Simulation summary

Q: What does DFT (PBEsol) give for TaW2 in P-3m1?
A: The ab-plane electron-phonon resistivity at room temperature is 3.838 uOhm cm, the ρph(300 K) along c is 3.895 uOhm cm, the dimensionless electron–phonon coupling λel-ph is 0.187 and the electron MFP at room temperature is 23.64 nm.

Task: estimate the r2SCAN+rVV10 with independent particles and r2SCAN+rVV10's gap, where absorption reaches 1 per μm result for Ca2Sn3Te5 in I4/mmm (gap: own, wavelength: 589, thickness: 500).
Answer: absorption onset (α = 1 μm⁻¹) 0.59 eV

Task: estimate the r2SCAN+D4 result for bismuth disulfide (BiS2) in C2/m.
Answer: DOS effective mass of electrons mde 0.962 m₀, minimum directional electron effective mass 0.339 m₀, electron effective mass in the heaviest direction 1.793 m₀, splitting between the lowest and next conduction bands at the conduction band minimum 0.77 eV, hole density-of-states effective mass 1.024 m₀ and mh* along the lightest direction 0.27 m₀

Experimentally, CdAl2Se4 (I-4) has a band gap of 3.07 eV (single crystal, 85 K, transmittance and reflectance).
Q: What does HSE06@PBE give for thiogallate-type cadmium aluminum selenide?
A: The theoretical band gap Eg is 2.99 eV.

Task: estimate the DFT (PBEsol) result for B2AlNP2 in Imm2.
Answer: E_form -0.39 eV per atom

Q: What does r2SCAN meta-GGA give for AgNbSiO5 in Cc?
A: The magnetic moment is 0.00 μB/atom.

Q: What does MACE-MPA-0 (machine-learned potential) give for SnGe in F-43m?
A: The volume is 28.5 A^3/atom.

Task: estimate the r2SCAN meta-GGA result for PdPS in P213.
Answer: E_form -0.43 eV per atom

Task: estimate the TASK result for GaBN2 in P-4m2.
Answer: hole effective mass mh* harmonically averaged over directions 0.486 m₀

Task: estimate the r2SCAN+rVV10 result for Mn2InO4 in Imma.
Answer: max. atomic moment 3.90 μ_B, saturation magnetization 0.00 T and FM stabilisation energy against the most favourable competing order -45.1 meV per magnetic atom

Q: What does r2SCAN meta-GGA give for CuGaSnS4 in I-4?
A: The theoretical density is 4.10 g/cm^3, the E_hull (compound itself excluded from the hull) is 31 meV/atom and the cohesive energy (E_coh) is 3.70 eV per atom.

Task: estimate the r2SCAN meta-GGA result for TiIn2 in I4/mmm.
Answer: mean Fermi speed 3.980 10⁵ m/s, unscreened plasma energy averaged over polarisation directions 3.308 eV, Drude plasma frequency for light polarized in the basal plane 3.515 eV, Drude plasma energy ħω_p along the c axis 2.849 eV, orientationally averaged ρλ figure of merit 23.43 10⁻¹⁶ Ω m² and resistivity–mean free path product in the basal plane 22.45 10⁻¹⁶ Ω m²

Task: estimate the r2SCAN meta-GGA result for Mg2Zr5Pt in I4/mcm.
Answer: theoretical density 6.56 g/cm^3, E_hull (compound itself excluded from the hull) 175 meV/atom, cohesive energy (E_coh) 4.85 eV per atom and total DOS at the Fermi energy 1.11 per eV per atom

Task: estimate the r2SCAN+rVV10 result for Ba2HfS4 in I4/mmm.
Answer: theoretical density 5.06 g/cm^3 and cohesive energy (E_coh) 5.61 eV per atom

Q: What does r2SCAN+rVV10 give for NaFeP in P4/nmm?
A: The max. atomic moment is 2.66 μ_B, the saturation magnetization is 0.00 T and the FM stabilisation energy against the most favourable competing order is -267 meV per magnetic atom.

Q: What does HSE06+D3 give for In(TeO3)Br in P2_1/c?
A: The magnetic moment is 0.00 μB/atom.

Task: estimate the r2SCAN meta-GGA result for NaCdF3 in R3c.
Answer: modulus of elasticity in shear 21.4 GPa and E-modulus 57 GPa

Task: estimate the PBE0@PBE result for NaNbS2 in P6_3/mmc (-1% uniaxial strain along [0001]).
Answer: theoretical band gap Eg 1.66 eV

Task: estimate the r2SCAN meta-GGA result for CaSiH in Cmcm.
Answer: logarithmic average phonon frequency ω_log in r2SCAN 19.0 meV, λL (clean limit, r2SCAN) 59 nm, clean-limit coherence length (r2SCAN) 271 nm, relative spread of the superconducting gap Δk across the Fermi surface in r2SCAN 74 % and electron–phonon coupling constant times mean square phonon energy in r2SCAN 628 meV²

Task: estimate the HSE06 hybrid DFT result for Rb7CaLu6F27 in Immm.
Answer: theoretical Eg (direct) 8.14 eV

Q: What does revPBE give for RbN2 in I4/mmm (remark: doubtful: it includes the strain energy of another functional's geometry)?
A: The E_form is 0.02 eV per atom.

Task: estimate the r2SCAN, for the best-conducting or the mean polarisation result for Li2MgPd in Fm-3m.
Answer: first plasmon energy Ep (best-conducting or mean polarisation) 6.60 eV

Task: estimate the r2SCAN0 result for RbLi4F5 in Cmmm.
Answer: theoretical band gap Eg 10.96 eV

Task: estimate the r2SCAN meta-GGA result for Mn2Ni4GaGe in P4/mmm.
Answer: theoretical density 8.44 g/cm^3, E_hull (compound itself excluded from the hull) 0 meV/atom, cohesive energy (E_coh) 4.32 eV per atom and total DOS at the Fermi energy 0.36 per eV per atom

Task: estimate the r2SCAN meta-GGA result for Na6OS2 in P-62m.
Answer: theoretical density 2.23 g/cm^3, E_hull (compound itself excluded from the hull) 103 meV/atom and cohesive energy (E_coh) 2.89 eV per atom

Task: estimate the HSE06 hybrid DFT result for selenious anhydride (SeO2) in Pbcm.
Answer: theoretical Eg (direct) 5.04 eV

Task: estimate the G0W0@r2SCAN (with r2SCAN's spin-orbit coupling added) result for tetragonal thallous perrhenate.
Answer: theoretical direct QP gap (G₀W₀+SOC) 5.04 eV and theoretical direct QP gap minus fundamental QP gap (G_0W_0, SOC included) 0.06 eV

Q: What does r2SCAN+rVV10, from the optical spectrum give for Y4HgTe3 in Pm-3m?
A: The ħω_p (Drude) is 2.89 eV.

Q: What does r2SCAN meta-GGA give for La3ONS2 in C2/m?
A: The magnetic moment is 0.00 μB/atom.

Task: estimate the r2SCAN meta-GGA result for Ca9Si3Sb2 in I-4m2.
Answer: theoretical density 2.41 g/cm^3, E_hull (compound itself excluded from the hull) 82 meV/atom and cohesive energy (E_coh) 3.42 eV per atom

Task: estimate the PW91 result for WMoC in P3m1.
Answer: density of states within about 0.2 eV of the Fermi energy 0.466 states/eV per atom and mean Fermi speed 6.556 10⁵ m/s

Task: estimate the DFT (PBEsol) result for Hf4CoIr3Sb4 in P-43m.
Answer: hole effective mass mh* harmonically averaged over directions 0.352 m₀, Voigt–Reuss–Hill shear modulus 78.95 GPa, polycrystalline Young's modulus (Hill) 204.5 GPa, elastic stiffness coefficient c11 268.8 GPa and elastic stiffness coefficient c12 115.4 GPa